{"compound": "zinc-blende GaP", "space_group": "F-43m", "method": "PBE", "volume [Å³ per atom]": 21.3, "lab value": "volume = 20.24 Å³/atom (diffraction)"}
{"compound": "CaPbS2", "space_group": "P4/mmm", "method": "PBE", "shear modulus (Hill average) [GPa]": 32.31, "Young's modulus (Hill average) [GPa]": 81.07, "highest zone-centre vibration of the computed cell [cm⁻¹]": 185.2, "Poisson's ratio (Hill average)": 0.255, "longitudinal speed of sound in a polycrystal [km/s]": 4.383, "transverse speed of sound in a polycrystal [km/s]": 2.515}